formula	symmetry	theory	volume [Å³/atom]	lab value
LiNb3O8	Cm	SCAN+rVV10	13.2	LiNb3O8 (P21/c): volume = 11.39 Å³/atom (diffraction)